First-principles data

Calculations on MoCo3B2 (P6/mmm, no. 191) (with the lattice vectors of NbCo3B2) with GGA-PBEsol yield a computed electronic band gap of 0.00 eV.

Calculations on ordered Pd2Sn0.5Si0.5 (Pnma, no. 62) with r²SCAN yield a principal EFG component V_zz at the Sn site of 11.7 ×10²¹ V/m², a tin electric field gradient (EFG) asymmetry parameter of 0.61, a principal EFG component V_zz at the Si site of 0.94 ×10²¹ V/m² and a silicon electric field gradient (EFG) asymmetry parameter of 0.17.

With r²SCAN+U, we obtain for Ca2MnWO6 (R3, no. 146) (for T = 600 K) a frequency at 50% cumulative lattice thermal conductivity of 61 1/cm and a frequency at 90% cumulative lattice thermal conductivity of 191 1/cm.

Calculations on BaBi6O4(PO4)4 (P-1, no. 2) (for T = 300 K) with r²SCAN yield a κ_L of 0.90 W/m·K, a k_L (no isotope scattering) of 0.90 W/m·K, a phonon thermal conductivity κ_ph in grains of size 100 nm of 0.84 W/m·K, a lattice contribution to the thermal diffusivity of 0.42 mm²/s, a volumetric heat capacity at constant volume of 2.15 MJ/(m³ K) and an anharmonic phonon linewidth as a percentage of phonon frequency (weighted by heat capacity) of 5.2.

Calculations on Sc2GeSe4 (Fd-3m, no. 227) with r²SCAN + spin-orbit coupling (remark: The undoped crystal's own electrons and holes change the coefficient by 10 μV/K or more up to 10¹⁸ per cm³ at 600 K and up to 10¹⁹ at 900 K, and the second set's often at heavier doping and lower temperature too. Those values hang on the gap, and on giving electrons and holes the same relaxation time. r2SCAN usually makes a gap too narrow. HSE06 gives these bands a gap of 1.19 eV) yield a S_undoped(600 K) with DOS scattering of 75 μV K⁻¹ and a S_undoped(900 K) with DOS scattering of 189 μV K⁻¹.

With r²SCAN, we obtain for InTi2N3 (P-3m1, no. 164) a formation energy from the elements of -1.14 eV/atom.

With r²SCAN+rVV10, we obtain for AgIO2F2 (Cmcm, no. 63) a number of electrons in occupied 4d states per Ag atom of 9.9, a centre of gravity of the occupied Ag 4d states with respect to the top of the valence band of -1.26 eV, a number of electrons in occupied 5p states per I atom of 2.1, a centre of gravity of the occupied I 5p states with respect to the top of the valence band of -6.34 eV, a number of electrons in occupied 2p states per O atom of 4.8 and a centre of gravity of the occupied O 2p states with respect to the top of the valence band of -3.58 eV.

With MACE-MPA-0 (machine-learned potential), we obtain for V2MoO8 (Cmm2, no. 35) a V/N of 14.1 A^3/atom. Experimentally, it has a volume of 13.18 Å³/atom (diffraction).

Calculations on RhIr2InB (P4/mmm, no. 123) with r²SCAN yield a number of electrons in occupied 4d states per Rh atom of 8.3, a mean energy of the filled rhodium 4d states measured from the Fermi level of -2.89 eV, a number of electrons in occupied 5d states per Ir atom of 8.0, a mean energy of the filled iridium 5d states measured from the Fermi level of -3.18 eV, a number of electrons in occupied 5s states per In atom of 1.1 and a mean energy of the filled indium 5s states measured from the Fermi level of -6.92 eV.

With r²SCAN, we obtain for Pd5Au6Zn (Immm) a palladium 4d density of states at the Fermi energy per eV per palladium atom of 0.29, a gold 5d density of states at the Fermi energy per eV per gold atom of 0.11 and a zinc 3d density of states at the Fermi energy per eV per zinc atom of 0.003.

Calculations on Mg32C15Sb (Im-3m, no. 229) with r²SCANh yield a net magnetization of 0.00 μB per atom.

Calculations on BiCu2O2(AsO4) (Pnma) with r²SCAN yield a m_e*[001] of 9.7 m₀, an electron mass parallel to the b-axis of 18 m₀ and an electron effective mass m_e* along the a direction of 20 m₀.

Calculations on La6Bi2Sb3Te (C2/m, no. 12) with r²SCAN+rVV10 yield an avg. Bader vol. (La) of 24.8 Å³, an avg. Bader vol. (Bi) of 46.7 Å³, an avg. Bader vol. (Sb) of 45.1 Å³ and an avg. Bader vol. (Te) of 44.5 Å³.

With r²SCAN, we obtain for YTa2Al4 (I4/mmm, no. 139) a principal EFG component V_zz at the Al site of -3.05 ×10²¹ V/m², an aluminum electric field gradient (EFG) asymmetry parameter of 0.31, a magnitude of C_Q(Al) of 10.8 MHz and a highest ν_NQR(Al) of 3.18 MHz.

With r²SCAN, we obtain for BaRh2GaGe (I4mm, no. 107) a g(E_F) of 0.34 per eV per atom.

With r²SCAN, we obtain for Ga2SiO5 (Pnma, no. 62) (spin-unpolarized) a V/N of 11.2 A^3/atom.